Calculated properties

crystal; space group; system; functional; result; measured
HgInGaSe2; P3m1; -; HSE06; theoretical smallest valence-to-conduction band separation at the same k-point 1.45 eV; -
Ir2W; Cmcm, No. 63; -; r2SCAN; mean atomic volume 14.6 Å³ per atom; -
Ca2Ru3Rh3B4; P6/mmm; -; PBEsol; E_f -0.46 eV per atom; -
cubic Na3SbSe4; -; -; r2SCAN; "crystal density 3.99 g/cm3; energy relative to competing phases -5 meV per atom; cohesion energy 2.87 eV per atom"; -
Ca point defect in the Al9Ga27N36 host; -; -; HSE06 with charge correction, and PBE+U band edges corrected to HSE06; transition level referenced to the VBM 0.8996 eV; -
SnInNa2; Pmmm, No. 47; wavelength: 633, thickness: 10; PBEsol, from the optical spectrum; plasma frequency of the conduction electrons 7.49 eV; -
Cd8Rb6O11; C2/c, No. 15; -; r2SCAN; "crystal density 5.38 g/cm3; energy relative to competing phases 37 meV per atom; cohesion energy 2.99 eV per atom"; -
AgAlO2; P63/mmc; -; PET-OMAD-S (machine-learned potential); "isotropic average of the lattice thermal conductivity tensor at 300 K 39.16 W/m·K; phonon thermal conductivity κ_ph in the plane normal to c at 300 K 42.20 W/m·K; lattice thermal conductivity parallel to c (300 K) 33.06 W/m·K; average κ_L at 300 K (isotopically pure) 39.61 W/m·K"; -
MgCaN2H2; P3m1, No. 156; -; r2SCAN; mean atomic volume 10.8 Å³ per atom; -
Mg4NF5; Cmmm, No. 65; -; HSE06; theoretical smallest valence-to-conduction band separation at the same k-point 5.55 eV; -
SnAl2Se4; C2, No. 5; -; vdW-DF-cx; "crystal density 4.42 g/cm3; energy relative to competing phases 90 meV per atom"; -
ZrN; P63/mmc; -0.5% uniaxial strain along [0001]; AM05; mean atomic volume 11.7 Å³ per atom; unstrained ZrN (Fm-3m): volume 11.99 Å³/atom (diffraction)